DFT results

When A15 Ti3Sb is calculated with r²SCAN, the theoretical SOC-corrected band gap is 0.00 eV. Experiment gives it a band gap of 0 eV (a metal, no gap).

When a random alloy of BP0.238As0.762O4 (I-4, tetragonal) is calculated with HSE06, the theoretical SOC-corrected band gap is 7.08 eV, the theoretical minimum of Ec(k) − Ev(k) over the k-points evaluated is 8.12 eV and the theoretical band gap bowing parameter is 2.31 eV.

We ran r²SCAN on InCuPt (P4/nmm, tetragonal) and found that its theoretical SOC-corrected band gap is 0.00 eV.

We ran HSE06 on ZrAuBa2S5 (Cmc2_1, orthorhombic) and found that its theoretical SOC-corrected band gap is 0.00 eV.

We ran r²SCAN on Al2PtLaSi (I4mm, tetragonal) and found that its theoretical SOC-corrected band gap is 0.00 eV.

When ReTa2RhBi12O28 (P1, triclinic) is calculated with HSE06, the theoretical SOC-corrected band gap is 1.94 eV, the volumetric mass density is 9.09 g/cm³ and the decomposition energy (negative if stable) is 38 meV atom⁻¹.

We ran HSE06 on Ga4As4H4ICl3 (Pm) and found that its theoretical SOC-corrected band gap is 1.58 eV.

When LaSb (P4/mmm, tetragonal) is calculated with r²SCAN+rVV10, the theoretical SOC-corrected band gap is 0.00 eV. In experiments on LaSb (NaCl type, Fm-3m), the band gap is 0 eV (a metal, no gap).

When Ir9Y2Sr (R-3m, rhombohedral) is calculated with r²SCAN, the theoretical SOC-corrected band gap is 0.00 eV.

We ran r²SCAN on dyscrasite (Ag3Sb) (Pmm2, orthorhombic) and found that its theoretical SOC-corrected band gap is 0.00 eV. As measured, Ag3Sb (phase not stated) has a band gap of 0 eV (metallic, no gap).

We ran r²SCAN on RhTeS (P2_13, cubic) and found that its theoretical SOC-corrected band gap is 0.00 eV.

When SnZnCuHf (Pmmm, orthorhombic) is calculated with r²SCAN, the theoretical SOC-corrected band gap is 0.00 eV.

When InHf3CN (P-3m1, trigonal) is calculated with r²SCAN, the theoretical SOC-corrected band gap is 0.00 eV.

When Pt2Pd4La2B (I4/mmm, tetragonal) is calculated with r²SCAN, the theoretical SOC-corrected band gap is 0.00 eV.

When a random alloy of LaIn0.75Sc0.25O3 (Pnma, orthorhombic) is calculated with HSE06, the theoretical SOC-corrected band gap is 4.93 eV.

When V2RhIr5 (Amm2) is calculated with r²SCAN, the theoretical SOC-corrected band gap is 0.00 eV.

We ran HSE06 on a random alloy of Ba0.619Pb0.381TiO3 (P4mm, tetragonal) and found that its theoretical SOC-corrected band gap is 3.48 eV.

We ran r²SCAN on Ni2TcU (P4/mmm, tetragonal) and found that its theoretical SOC-corrected band gap is 0.00 eV.

When IrPdTeO6 (P-31c, trigonal) is calculated with r²SCAN, the theoretical SOC-corrected band gap is 0.00 eV.

When IrRuRbAs2 (I-4m2, tetragonal) is calculated with HSE06, the theoretical SOC-corrected band gap is 0.00 eV.

We ran r²SCAN on Zn4HfSc (F-43m, cubic) and found that its theoretical SOC-corrected band gap is 0.00 eV.